Task: estimate the r²SCAN+rVV10 with HSE06 band edges result for a vertical PtTeSe/PtSTe heterostructure of monolayers.
Answer: ΔE_c (PtTeSe relative to PtSTe) -0.523 eV

Q: What does r²SCAN with spin–orbit coupling give for electrons in the conduction band of half-Heusler HoNiSb (remark: The undoped crystal's own electrons and holes change the coefficient by 10 μV/K or more up to 10¹⁹ per cm³ at 600 K and up to 10²⁰ at 900 K, and the second set's often at heavier doping and lower temperature too. Those values, of which some even have their sign reversed, hang on the gap, and on giving electrons and holes the same relaxation time. In the DFT code and without spin-orbit coupling, HSE06 gives these bands a gap of 0.44 eV)?
A: The maximum PF/τ at 300 K is 23 ×10¹⁰ W/(m K² s), the maximum PF/τ at 600 K is 58 ×10¹⁰ W/(m K² s) and the maximum PF/τ at 900 K is 97 ×10¹⁰ W/(m K² s).

Q: What does r²SCAN give for YNi₃B (space group Imma)?
A: The free-carrier plasma frequency is 2.47 eV, the rms electron group velocity at E_F is 2.49 ×10⁵ m/s, the ρ_0λ product is 22.4 ×10⁻¹⁶ Ω m², the smallest principal plasma frequency is 2.02 eV, the ω_p,max is 2.98 eV and the resistivity scaling figure of merit ρλ for the best axis is 16.3 ×10⁻¹⁶ Ω m².

Task: estimate the r²SCAN result for ScMgCu₂ (space group P4/mmm).
Answer: unscreened Drude plasma energy 6.02 eV, unscreened plasma energy (minimum over polarisation directions) 5.86 eV, lowest bulk plasmon energy 12.68 eV, plasmonic FOM (−Re ε/Im ε) at 633 nm 0.30, percentage of solar radiation absorbed by an opaque slab 35 % and visible light transmittance of a 10 nm film 32 %

Q: What does r²SCAN with spin–orbit coupling give for electrons in the conduction band of double perovskite Ca₂AlNbO₆?
A: The maximum PF/τ at 300 K is 17 ×10¹⁰ W/(m K² s), the maximum PF/τ at 600 K is 35 ×10¹⁰ W/(m K² s) and the maximum PF/τ at 900 K is 40 ×10¹⁰ W/(m K² s).

Task: estimate the r²SCAN+D3(BJ)-ATM result for a sheet of SbSeCl (space group C2/m) (1 layer).
Answer: energy of cleavage 0.22 J/m²

Q: What does r²SCAN give for HoNiBi (space group F4̄3m) (T = 300 K)?
A: The cubic anharmonicity of the forces at classical thermal amplitudes as a percentage of the harmonic term is 15, the percentage of the inverse lifetime of heat-carrying phonons due to four-phonon collisions is 7 and the coherence contribution to lattice thermal conductivity in percent is 1.

Task: estimate the r²SCAN+rVV10 result for C₈H₁₁NO₂S (space group P1̄).
Answer: C 2p electron count per atom (filled states) 2.9, occupied C 2p band center relative to the valence band maximum -4.55 eV, H 1s electron count per atom (filled states) 0.6, occupied H 1s band center relative to the valence band maximum -5.46 eV, O 2p electron count per atom (filled states) 4.8 and occupied O 2p band center relative to the valence band maximum -3.77 eV

Task: estimate the revPBE+D3 result for L12 TmIn₃.
Answer: lattice parameter a 4.539 Å
When it is measured, a = 4.549 Å (diffraction).

Q: What does GGA-PBEsol give for ordered Mg₀.₆Hg₀.₄S₀.₈Te₀.₂ (space group Imm2)?
A: The average electron effective mass is 0.13 m_0.

Task: estimate the r²SCAN result for Li2PaPt2 (space group R-3m).
Answer: average Bader volume of Li 3.2 Å³, average Bader volume of Pa 20.2 Å³ and average Bader volume of Pt 29.7 Å³

Q: What does GW (G0W0@PBE) give for Bi₂Se₂Te (space group R3m) (+2% isotropic strain within the (0001) plane)?
A: The calculated smallest valence-to-conduction band gap at the same k-point is 0.525 eV.
Experiment gives unstrained Bi2Se2Te (alloy, R-3m) a band gap of 0.25 eV (ARPES at 10-80 K).

Q: What does r²SCAN+rVV10 give for P4/nmm SnO(001) on P21/c Sr2B2O5(001)?
A: The ideal work of separation (W_sep) is 0.290 J/m², the shortest nearest-neighbor distance across the interface is 3.34 Å and the interface dipole is 0.539 eV.

Task: estimate the GGA-PBEsol result for TlAlS₂ (space group I4/mcm).
Answer: volume per atom 23.9 Å3/atom

Q: What does r²SCAN give for the Liᵢ–V(Si) complex in diamond cubic silicon (space group Fd3̄m) (remark: the atom fills the vacancy)?
A: The association energy (isolated defects minus complex) for (V(Si)–Liᵢ)⁰ formed from V(Si)⁻¹ + Liᵢ⁺¹ is 1.07 eV.

Q: What does DD-RSH-CAM give for V(Bi) in Sr₄Bi₂O (space group I4/mmm) (remark: By its imaginary polar vibration the perfect crystal would distort at 0 K, and these numbers are for the undistorted form)?
A: The (+2/+1) CTL above the VBM is 0.58 eV, the (+2/+1) CTL below the CBM is 0.94 eV, the (+1/0) CTL above the VBM is 1.52 eV and the (+1/0) CTL below the CBM is 0.00 eV.

Task: estimate the GGA-PBEsol result for Cu₂InScSe₃S (space group P1) (in the Cu₂InAlSe₃S lattice).
Answer: lowest zone-center optical phonon frequency (negative if imaginary) 37.23 cm-1

Task: estimate the GGA-PBEsol result for Li2AgBiF6 (space group R3).
Answer: B_0 40 GPa

Task: estimate the r²SCAN result for Ti2Ni2GeSb (space group I-42d).
Answer: enthalpy of formation -0.64 eV/atom

Q: What does r²SCAN give for alpha-LiGaSiO₄?
A: The ΔE_hull is 0.0 meV per atom, the crystal binding energy relative to isolated atoms is 5.52 eV/atom and the mass density is 3.45 g/cm3.

Task: estimate the r²SCAN result for ScNiSi on 6H-SiC(0001).
Answer: interface energy 1.79 J/m²

Q: What does r²SCAN+rVV10 give for Sr5SnS6 (space group C2/m)?
A: The calculated minimum direct band gap is 2.56 eV and the calculated band gap with SOC is 2.30 eV.

Q: What does SOGGA give for thortveitite-type indium disilicate (+2% [001] uniaxial strain)?
A: The lowest zone-center optical phonon frequency (negative if imaginary) is 107.2 cm-1.

Q: What does r²SCAN give for Ca₅Ag₂Ge (space group I4/mcm)?
A: The elastic constant C11 is 63.2 GPa, the elastic constant C12 is 22.1 GPa, the elastic constant C13 is 29.2 GPa, the elastic constant C33 is 38.9 GPa, the elastic constant C44 is 21.8 GPa and the elastic constant C66 is 20.4 GPa.